Computed values

Task: estimate the HSE06 result for KDyO2 (R-3m) (remark: 4f levels left out).
Answer: theoretical E_g (direct) 5.60 eV and theoretical SOC-corrected band gap 5.48 eV

Task: estimate the HSE06 result for orthorhombic Cd2SnSiN4 (Pmn21).
Answer: theoretical E_g (direct) 1.34 eV and theoretical SOC-corrected band gap 1.34 eV

Task: estimate the r2SCAN+U result for triclinic Li2Fe2O(PO4)2F (P1).
Answer: theoretical E_g (direct) 0.74 eV

Task: estimate the HSE06 result for Bi4Te5S (R-3m).
Answer: theoretical E_g (direct) 0.72 eV

Task: estimate the HSE06 result for tetragonal Cu2FeGeS4 (I-4).
Answer: theoretical E_g (direct) 1.93 eV

Q: What does r2SCAN+rVV10 give for monoclinic sodium lanthanum uranium selenide (Na3LaU2Se6) (C2/m)?
A: The theoretical E_g (direct) is 0.19 eV and the theoretical SOC-corrected band gap is 0.00 eV.

Q: What does HSE06 give for CuAu-type copper indium sulfide?
A: The theoretical E_g (direct) is 1.13 eV.
As measured, CuInS2 (chalcopyrite, I-42d) has a band gap of 1.53 eV (single crystal, 300 K, spectroscopic ellipsometry).

Q: What does HSE06 give for monoclinic CoAsTe (P21/c)?
A: The theoretical E_g (direct) is 0.60 eV, the theoretical SOC-corrected band gap is 0.08 eV and the theoretical lowest direct bandgap including spin-orbit interaction is 0.62 eV.